DFT results

| formula | space group | system | measured | method | result |
|---|---|---|---|---|---|
| MnFe2Sb2(PO4)6 | R-3 | temperature: 300 K | - | r2SCAN+U | 90% thermal conductivity accumulation frequency at 100 nm grain size 337 cm⁻¹ |
| La3PtAl3Ge2 | P-62m | - | - | r2SCAN | La 5d partial density of states at the Fermi level per eV per La atom 0.65; La 4f partial density of states at the Fermi level per eV per La atom 0.091; Pt 5d partial density of states at the Fermi level per eV per Pt atom 0.51; Al 3p partial density of states at the Fermi level per eV per Al atom 0.38; Ge 4s partial density of states at the Fermi level per eV per Ge atom 0.054; Ge 4p partial density of states at the Fermi level per eV per Ge atom 0.16 |
| Sc3InS | Pnma | - | - | r2SCAN | net magnetic moment μ 0.00 μB/atom |
| zincblende magnesium telluride | - | (001) plane strained biaxially by +1.6% | unstrained MgTe (F-43m): band gap = 3.5 eV (quoted in the Experimental column of Table 1) | DSH | calculated band gap 3.62 eV |